DFT results

Formula & Space group & System & Method & Remark & Result & experiment \\
\hline
C$_{10}$H$_{14}$B$_2$Cl$_4$N$_2$O$_4$Pd & P$\bar{1}$ & - & DFT-HSE06 & - & theoretical electronic band gap 3.3 eV & - \\
Ca$_2$IrB & R3m & - & r2SCAN+rVV10 & - & density of states at the Fermi energy including spin-orbit interaction 0.52 per eV per atom; SOC-corrected cohesive energy 4.82 eV per atom & - \\
Rh(111)/MoN(0001) interface & - & - & r2SCAN+rVV10 & - & work of separation 3.61 J/m²; work of adhesion (capped at twice the metal surface energy) 3.61 J/m²; angle of contact 69.3 °; film–substrate separation 1.42 angstrom & - \\
LaScOSe2 & P4/nmm & on the lattice of LaInOSe2 & DFT-r2SCAN & - & directional harmonic mean hole mass ⟨1/m$_h$*⟩⁻¹ 0.607 m0 & - \\
Ag2HgSnTe4 & I-42m & - & r2SCAN+rVV10 & - & formation energy from the elements -0.1 eV per atom & - \\
n = 3 Ruddlesden–Popper Sr$_4$Ti$_3$O$_{10}$ & - & - & r2SCAN+rVV10 & - & atomic volume 13 A^3/atom & - \\
ordered Ge$_{0.5}$Si$_{5.5}$C & R3m & - & SevenNet-0 (machine-learned potential) & - & atomic volume 17 A^3/atom & - \\
MgPd4GaAl2 & R-3m & - & DFT-r2SCAN & - & unsigned quadrupole coupling constant (QCC) of Ga 4.34 MHz; frequency of the uppermost Ga NQR line 2.17 MHz; principal component of the electric field gradient at the aluminum site 0.12 ×10²¹ V/m²; asymmetry parameter η of the Al EFG tensor 0.00; unsigned quadrupole coupling constant (QCC) of Al 0.426 MHz; frequency of the uppermost Al NQR line 0.128 MHz & - \\
Hf$_3$Si & Pm$\bar{3}$m & - & DFT-r2SCAN & - & D$_{calc}$ 12.17 g/cm³; mean nearest-neighbour distance 3.007 angstrom; length of lattice vector a 4.252 angstrom; ⟨d$_{NN}$⟩ (Hf site, 12-fold coordination) 3.007 angstrom & - \\
K$_3$BaI$_4$ & P6$_3$/mmc & - & r2SCAN+rVV10 & - & electron mass m* in the basal (ab) plane 0.47 m0; effective electron mass in the c direction 0.55 m0 & - \\
KZnInCl4 & P21/m & - & r2SCAN+rVV10 & - & unsigned quadrupole coupling constant (QCC) of Zn 3.35 MHz; frequency of the uppermost Zn NQR line 0.946 MHz; principal component of the electric field gradient at the indium site -1.63 ×10²¹ V/m²; asymmetry parameter η of the In EFG tensor 0.04; unsigned quadrupole coupling constant (QCC) of In 30.4 MHz; frequency of the uppermost In NQR line 5.06 MHz & - \\
α-Mg2V2O7 & P21/c & interstitial H & r2SCAN with HSE06 band edges & - & luminescence band width at 300 K for capture of a hole by the defect with charge 0 0.68 eV & - \\
ZnSnP2 & P-4m2 & (001) surface, ending in half a plane of Zn over P & DFT-r2SCAN & - & isotropic surface stress f (tensile positive) 0.1 N/m & - \\
Ti$_2$NbMo$_2$ & R$\bar{3}$m & - & DFT-r2SCAN & metallic, and in good metals electrons carry most of the heat & ratio of bulk to shear moduli (K/G) 3.10; v$_l$ 5.74 km/s; speed of sound (transverse waves) 2.73 km/s; average sound velocity 3.07 km/s; θ$_D$ 359 K; minimum lattice thermal conductivity κ$_{min}$ 0.96 W/(m·K) & - \\
LiFeO$_2$ & Fd$\bar{3}$m & - & r2SCAN+U & - & compression modulus 137 GPa & LiFeO2 (disordered rock salt, Fm-3m): bulk modulus 152.8 GPa (300 K, synchrotron powder XRD) \\
SrAuF$_4$ & I4/mcm & - & DFT-r2SCAN & - & F$_{vib}$ including zero-point energy at 50 K 39 meV per atom; F$_{vib}$ including zero-point energy at 100 K 35 meV per atom; F$_{vib}$ including zero-point energy at 200 K 18 meV per atom; F$_{vib}$ including zero-point energy at 298 K -9 meV per atom; F$_{vib}$ including zero-point energy at 600 K -133 meV per atom; F$_{vib}$ including zero-point energy at 1000 K -355 meV per atom & - \\